Calculated properties

Calculations on Li2SnSe3 in Cc, monoclinic with HSE06 yield a computed minimum vertical gap between the valence and conduction bands of 2.21 eV, a computed energy gap including spin-orbit interaction of 2.12 eV and a computed smallest same-k valence-to-conduction gap with SOC of 2.12 eV. With HSE06, we obtain for Fr2NiBr5 in I4mm, tetragonal a computed minimum vertical gap between the valence and conduction bands of 1.06 eV. Calculations on CaMnF6 in R-3, rhombohedral with HSE06 yield a computed minimum vertical gap between the valence and conduction bands of 5.55 eV. Calculations on SrZnOS in P2_12_12_1, orthorhombic with HSE06 yield a computed minimum vertical gap between the valence and conduction bands of 3.97 eV and a computed energy gap including spin-orbit interaction of 3.96 eV. Calculations on Sr2Ni3F10 in C2/m, monoclinic with HSE06 yield a computed minimum vertical gap between the valence and conduction bands of 6.27 eV. Calculations on C22H18CdN8O8 in P-1, triclinic with HSE06 yield a computed minimum vertical gap between the valence and conduction bands of 3.77 eV and a computed energy gap including spin-orbit interaction of 3.76 eV. With HSE06, we obtain for ScSb5O9 in Cm, monoclinic a computed minimum vertical gap between the valence and conduction bands of 3.57 eV. Calculations on Cs4Re6S13 in C2/c with r2SCAN+rVV10 yield a computed minimum vertical gap between the valence and conduction bands of 1.58 eV and a computed energy gap including spin-orbit interaction of 1.54 eV. With HSE06, we obtain for EuZnH4 in Pnma, orthorhombic a computed minimum vertical gap between the valence and conduction bands of 1.87 eV. With HSE06, we obtain for RbTiWO5F in Ima2, orthorhombic a computed minimum vertical gap between the valence and conduction bands of 4.60 eV and a computed energy gap including spin-orbit interaction of 4.34 eV. With HSE06, we obtain for Tb(OH)2Br in P21/m (remark: 4f levels left out) a computed minimum vertical gap between the valence and conduction bands of 5.21 eV. With HSE06, we obtain for Cs3Na(O2)4 in I-42m a computed minimum vertical gap between the valence and conduction bands of 2.55 eV. In experiments on GeSe0.5S0.5 (alloy, Pnma), the smallest direct gap is 1.38 eV (polarised absorption and photoreflectance). With HSE06, we obtain for ordered GeSe0.5S0.5 in P2_1/m, monoclinic a computed minimum vertical gap between the valence and conduction bands of 1.57 eV. Calculations on Ge3Si2As in R-3m with HSE06 yield a computed minimum vertical gap between the valence and conduction bands of 0.52 eV. Calculations on PaVI6 in P-31m, trigonal with r2SCAN+U+rVV10 yield a computed minimum vertical gap between the valence and conduction bands of 1.08 eV and a computed energy gap including spin-orbit interaction of 0.85 eV. With r2SCAN+rVV10, we obtain for Pr2GeBr2 in P-3m1 (remark: 4f levels left out) a computed minimum vertical gap between the valence and conduction bands of 0.50 eV.